Simulation summary

HfTaH3 (P4/nmm) (element: H) was studied in PET-OMat, harmonic (on a structure that the potential relaxed and DFT didn't), where its ratio of the lowest phonon gap's upper edge to its lower (1 if there is no gap) by a learned potential equals 5.3, its zero-point energy by a learned potential equals 146.1 meV per atom, its vibrational entropy at 298 K by a learned potential equals 79.0 J/(mol K), its harmonic heat capacity at 298 K by a learned potential equals 55.5 J/(mol K), its mean frequency of H's vibrations by a learned potential equals 1221 cm⁻¹ and its root-mean-square displacement of H along one axis at 298 K by a learned potential equals 0.130 Å. hexagonal Pd$_{2}$As was studied in a learned potential, harmonic, on a structure that the potential relaxed and DFT didn't, where its ratio of the lowest phonon gap's upper edge to its lower (1 if there is no gap) by a learned potential equals 1.1, its zero-point energy by a learned potential equals 24.9 meV per atom and its vibrational entropy at 298 K by a learned potential equals 117.3 J/(mol K). Mn5O8 (C2/m) was studied in a learned potential, harmonic, on a structure that the potential relaxed and DFT didn't, where its ratio of the lowest phonon gap's upper edge to its lower (1 if there is no gap) by a learned potential equals 1, its zero-point energy by a learned potential equals 73.6 meV per atom and its vibrational entropy at 298 K by a learned potential equals 205 J/(mol K). Within PET-MAD, harmonic (on a structure that the potential relaxed and DFT didn't), Ti$_{3}$P (titanium phosphide) (Pnma, no. 62) is found to have a ratio of the lowest phonon gap's upper edge to its lower (1 if there is no gap) by a learned potential of 1.04, a zero-point energy by a learned potential of 45.9 meV per atom, a vibrational entropy at 298 K by a learned potential of 96.0 J/(mol K) and a harmonic heat capacity at 298 K by a learned potential of 88.0 J/(mol K). bismuth chromite (BiCrO3) (Cmcm, no. 63) was studied in PET-OMat, harmonic (on a structure that the potential relaxed and DFT didn't), where its ratio of the lowest phonon gap's upper edge to its lower (1 if there is no gap) by a learned potential equals 1, its zero-point energy by a learned potential equals 58.5 meV per atom, its vibrational entropy at 298 K by a learned potential equals 108.5 J/(mol K) and its harmonic heat capacity at 298 K by a learned potential equals 100.5 J/(mol K). the Sc-Zn-Al compound ScZnAl (Imma, no. 74) was studied in PET-MAD, harmonic, on a structure that the potential relaxed and DFT didn't, where its ratio of the lowest phonon gap's upper edge to its lower (1 if there is no gap) by a learned potential equals 1, its zero-point energy by a learned potential equals 36.8 meV per atom and its vibrational entropy at 298 K by a learned potential equals 86.4 J/(mol K). sodium borofluoride (NaBF4) (I4$_{1}$/a, no. 88) was studied in a learned potential, harmonic, on a structure that the potential relaxed and DFT didn't, where its ratio of the lowest phonon gap's upper edge to its lower (1 if there is no gap) by a learned potential equals 1.53, its zero-point energy by a learned potential equals 78.9 meV per atom and its vibrational entropy at 298 K by a learned potential equals 130.2 J/(mol K). In the lab, NaBF4 (Cmcm) shows a standard entropy of 145.3 J/(mol K) (298.15 K, evaluated compilation). Within a learned potential, harmonic, on a structure that the potential relaxed and DFT didn't, KSrLaO$_{3}$ (potassium strontium lanthanum oxide) (Imm2, no. 44) is found to have a ratio of the lowest phonon gap's upper edge to its lower (1 if there is no gap) by a learned potential of 1, a zero-point energy by a learned potential of 42.5 meV per atom and a vibrational entropy at 298 K by a learned potential of 164.4 J/(mol K). MgZnTh$_{2}$N$_{4}$ (magnesium zinc thorium nitride) (Pmc2$_{1}$, no. 26) was studied in PET-MAD, harmonic (on a structure that the potential relaxed and DFT didn't), where its ratio of the lowest phonon gap's upper edge to its lower (1 if there is no gap) by a learned potential equals 1, its zero-point energy by a learned potential equals 52.9 meV per atom, its vibrational entropy at 298 K by a learned potential equals 191.2 J/(mol K) and its harmonic heat capacity at 298 K by a learned potential equals 166.4 J/(mol K). CsCuCd$_{2}$Se$_{3}$ (cesium copper cadmium selenide) (Ama2, no. 40) (element: Cs) was studied in a learned potential, harmonic, on a structure that the potential relaxed and DFT didn't, where its ratio of the lowest phonon gap's upper edge to its lower (1 if there is no gap) by a learned potential equals 1, its zero-point energy by a learned potential equals 20.6 meV per atom, its vibrational entropy at 298 K by a learned potential equals 322.7 J/(mol K), its mean frequency of Cs's vibrations by a learned potential equals 41 cm⁻¹ and its root-mean-square displacement of Cs along one axis at 298 K by a learned potential equals 0.204 Å. Within a learned potential, harmonic, on a structure that the potential relaxed and DFT didn't, SrS$_{3}$O$_{10}$ (P1, no. 1) is found to have a ratio of the lowest phonon gap's upper edge to its lower (1 if there is no gap) by a learned potential of 1.1, a zero-point energy by a learned potential of 98.6 meV per atom and a vibrational entropy at 298 K by a learned potential of 272 J/(mol K). AgInTe2 (I-42d) (element: Ag) was studied in PET-OMAD, harmonic (on a structure that the potential relaxed and DFT didn't), where its ratio of the lowest phonon gap's upper edge to its lower (1 if there is no gap) by a learned potential equals 1.11, its zero-point energy by a learned potential equals 19.3 meV per atom, its vibrational entropy at 298 K by a learned potential equals 187.6 J/(mol K), its harmonic heat capacity at 298 K by a learned potential equals 97.2 J/(mol K), its mean frequency of Ag's vibrations by a learned potential equals 84 cm⁻¹ and its root-mean-square displacement of Ag along one axis at 298 K by a learned potential equals 0.167 Å.